DFT results

Task: estimate the PBEsol result for 2D layered perovskite Cs₃Sb₂I₉.
Answer: cell volume per atom 44.4 A^3/atom
In the lab, it shows a volume of 46.04 Å³/atom (diffraction).

Task: estimate the HSE06 result for PbO in P4/nmm.
Answer: formation energy -1.05 eV per atom
Experimentally, it has a formation enthalpy of -219 kJ/mol, or -1.13 eV/atom (litharge, 298 K).

Q: What does r2SCAN with HSE06 band edges give for the point defect Mn_Mg in hexagonal MgNH in P6/m (Wyckoff position 6j (0.07, 0.43, 0))?
A: The PL FWHM (300 K, electron capture, initial charge +1) is 0.68 eV.

Task: estimate the r2SCAN+rVV10 result for Cmcm Pd3S(001) on P63/mmc Ru(10-10).
Answer: ideal work of separation 3.52 J m⁻², d_min (film–substrate) 2.26 Å and contact potential 0.202 eV